When Li2CoBr4 (P2/m) is calculated with r2SCAN+U shifted to the HSE06 gap, the refractive index at long wavelengths is 1.87, the electronic permittivity is 3.51, the refractive index at 589 nm is 1.91, the birefringence at long wavelengths is 0.028, the birefringence at 589 nm is 0.031 and the Abbe number is 30. We ran r²SCAN on RbLiTeO4 (I-4) and found that its electrons per atom (filled shells, O 2p) is 5.1 and its band centre from the valence band top (filled shells, O 2p) is -1.17 eV. We ran r2SCAN+rVV10 shifted to the HSE06 gap on Cs2Sb (Pnma) and found that its computed onset above band gap is 0.22 eV, its onset of direct absorption at 10 per μm is 2.17 eV, its direct absorption at 589 nm is 6.7 per μm and its efficiency of an ideal solar cell 0.5 μm thick by direct absorption is 23.7 %. We ran r²SCAN on ScTa4Fe5 (P4/mmm) and found that its computed band gap with spin-orbit coupling is 0.00 eV. We ran r2SCAN+rVV10 on Ga4BiAs3 (P-43m) and found that its mean Bader charge (Ga) is 0.64 e, its mean Bader charge (Bi) is -0.35 e and its mean Bader charge (As) is -0.73 e. When Cu6SnO8 (Fm-3m) is calculated with r2SCAN+U, the shear modulus is 42 GPa and the Young's modulus is 114 GPa. When the fcc Cu(100)/tetragonal Pb2ZrTiO6(110) [perovskite (100)] interface is calculated with r2SCAN+rVV10 with HSE06 band edges (remark: this method failed a lab check: a barrier's change between two metals on one substrate), the hole barrier is 2.78 eV. When TaWGeSi3 (P4mm) (+0.8% (100) biaxial strain) is calculated with PET-MAD-S 1.6 (machine-learned potential), the volume is 14 Å³ per atom. When CsLaTi2O6 (P4/mmm) is calculated with rSCAN (remark: doubtful: it includes the strain energy of another functional's geometry), the energy of formation is -3.3 eV per atom. When the (010) surface of Sr2VO4Cl (Pbcm) (top layer Sr, then 2 O) is calculated with r²SCAN, the outer atoms move out from slab middle (Sr) is -0.36 Å. We ran r2SCAN+U on Ni2Sc2O5 (P-1) and found that its density is 5.23 g/cm³ and its energy above competing phases is 51 meV/atom. We ran MS-PBEl on the (11-20) surface of CeAl2Ge2 (P-3m1) (8.5 Å thick film) (remark: doubtful) and found that its spin polarisation near the Fermi level is 47.30 %. We ran rMS-RPBEl on ordered InP0.25Sb0.75 (R3m) (remark: doubtful: it includes the strain energy of another functional's geometry) and found that its energy of formation is -0.1 eV per atom. We ran r²SCAN on YMo6Se4S4 (P1) and found that its resistivity times mean free path along worst axis is 105 ×10⁻¹⁶ Ω m². In experiments on CaGeO3 (P-1), the formation enthalpy is -1280 kJ/mol, or -2.66 eV/atom (298 K, thermochemical tables). When CaGeO3 perovskite (Pnma) is calculated with revTPSS, the energy of formation is -2.3 eV per atom. When the (100) surface of Li2SrBr4 (C2/m) is calculated with r2SCAN+rVV10, the surface energy is 0.2 J/m². When valence-band holes in ordered Ga0.25Al1.75O3 (R-3) is calculated with r2SCAN with spin–orbit coupling, the Seebeck coefficient at 300 K (doping 1e+18 per cm³) is 745 μV/K, the Seebeck coefficient at 300 K (doping 1e+19 per cm³) is 547 μV/K, the Seebeck coefficient at 300 K (doping 1e+20 per cm³) is 349 μV/K and the Seebeck coefficient at 300 K (doping 1e+21 per cm³) is 155 μV/K. We ran r²SCAN on CuSi (Immm) (at a pressure of 7.5 GPa) and found that its lowest optical phonon at the zone centre (negative if imaginary) is 102.6 cm⁻¹. When TiNbC (P3m1) (ordered P3m1 structure with 25% unlike-atom pairs) is calculated with vdW-DF-cx, the density of states within about 0.4 eV of the Fermi level is 0.782 states/eV per atom. We ran r²SCAN on Cs2FeSe2 (Ibam) (remark: doubtful) and found that its mean electron mass is 1.51 electron masses. When V3Ni2Pd2As4 (Pm) is calculated with r²SCAN, the volume is 15 Å³ per atom. We ran r²SCAN on neutral V_In in Mn2InN (P6_3/mmc) and found that its change of the net moment by a vacancy is 0.54 μB. We ran r2SCAN with HSE06 band edges on H_i in pyrochlore La2Hf2O7 and found that its transition level above valence band (+1/-1) is 3.50 eV and its transition level below conduction band (+1/-1) is 2.49 eV. When Mg4RhPdSi2 (P-6m2) is calculated with r²SCAN, the elastic constant (C11) is 225 GPa, the elastic constant (C12) is 95.9 GPa, the elastic constant (C13) is 35.9 GPa, the elastic constant (C33) is 131 GPa and the elastic constant (C44) is 61.5 GPa. When Be2PH (Pm) is calculated with r²SCAN, the energy above hull is 11 meV/atom, the cohesive energy is 3.56 eV/atom and the density is 1.88 g/cm³. We ran HSE on NaYbP2S6 (P-1) and found that its computed least direct gap is 0.82 eV. We ran r2SCAN+rVV10 on LiSbBr4 (P2/m) and found that its energy above hull is 27 meV/atom, its cohesive energy is 2.72 eV/atom, its density is 4.29 g/cm³ and its formation energy with spin-orbit coupling is -0.986 eV/atom. When Be2Sn2AsP3 (C2) is calculated with r2SCAN shifted to the HSE06 gap, the computed onset above band gap is 0.88 eV, the onset of direct absorption at 10 per μm is 2.73 eV, the direct absorption at 589 nm is 0.068 per μm and the efficiency of an ideal solar cell 0.5 μm thick by direct absorption is 9.5 %. We ran HSE on Y_In in a-O-In-Ga-Zn (14.3 at.% In, 14.3 at.% Ga and 14.3 at.% Zn, balance O) (site-averaged) (remark: this method missed its lab check; a learned potential made the glass) and found that its vertical level above valence band (charge +1 to 0) is 2.20 eV and its vertical level below conduction band (charge +1 to 0) is 0.52 eV. We ran r2SCAN+rVV10 on K3Sc2HfTe6 (C2/m) and found that its band centre from the Fermi level (filled shells, Te 5s) is -11.91 eV, its electrons per atom (filled shells, Te 5p) is 4.8 and its band centre from the Fermi level (filled shells, Te 5p) is -3.52 eV. We ran HISS on the (11-20) surface of ordered Rb0.8K0.2H (R-3m) (8.3 Å thick film) and found that its computed smallest direct gap is 3.555 eV. When CaCrF6 (R-3) is calculated with r2SCANh, the computed least direct gap is 2.37 eV, the density is 2.99 g/cm³ and the energy above competing phases is -22 meV/atom.